Tables give the first ionisation energy of plutonium as 6.03 eV. Americium's first ionisation energy is 5.97 eV.